Simulation summary

Compound, Symmetry, System, Method, Cell volume per atom [Å3/atom], experiment
cubic SrMoS3, Pm-3m, at 1.5 GPa, r2SCAN+SOC, 21.1, -
triclinic In4C, P-1, -, r2SCAN meta-GGA, 24.4, -
rhombohedral Ba2CaMg3F12, R-3m, -, r2SCAN meta-GGA, 13.8, -
monoclinic CuMgGe3N5, Cc, -, r2SCAN meta-GGA, 11.3, -
TiAl3-type TaPd3, -, +0.8% uniaxial deformation along [100], r2SCAN meta-GGA, 15.3, unstrained TaPd3 (I4/mmm): volume = 15.01 Å³/atom (diffraction)
Ga2PSb, R3m, -, revTPSS, 24.4, -
tetragonal BePb3S4, I-42m, -, AM05, 28.4, -
trigonal MnTi2S6, P-3m1, -, r2SCAN meta-GGA, 19.9, -
LaYAuZn, F-43m, -, r2SCAN meta-GGA, 25.0, -
La2Ni4GaSb3, P-4m2, -, r2SCAN meta-GGA, 19.4, -
tetragonal MgAl2GeN4, I-42m, -, SevenNet-0 (machine-learned potential), 11.3, -
rhombohedral Y2SbTeCl, R3m, -, r2SCAN+rVV10, 30.8, -
cubic SrPd3Hf4O12, Im-3, -, r2SCAN meta-GGA, 12.1, -
triclinic La3Ga3Mo2O12, P1, -, r2SCAN meta-GGA, 13.2, -
orthorhombic MgAs2, Cmce, -, TM, 21.1, -
tetragonal Ni2RhZnC, P4/mmm, -, r2SCAN meta-GGA, 11.2, -
In2Al4P5Sb, P3m1, +1.5% biaxial strain in the (10-10) plane, PET-MAD-S 1.6 (machine-learned potential), 24.0, -
hexagonal LiICl2, P6_3/mmc, -, r2SCAN meta-GGA, 27.0, -
hexagonal Ti4AlN2S, P-6m2, -, MACE-MPA-0 (machine-learned potential), 12.7, -
triclinic InWO, P-1, -, r2SCAN+rVV10, 17.5, -
monoclinic Mn3Ni2Zn, C2/m, -, r2SCAN meta-GGA, 12.5, -
cubic Ba4CaTa3O12, Im-3m, -, r2SCAN meta-GGA, 14.4, -
LaZrF7, P21, -, r2SCAN meta-GGA, 17.4, -
hexagonal LaCu2Zn3, P6/mmm, -, r2SCAN+SOC, 16.8, -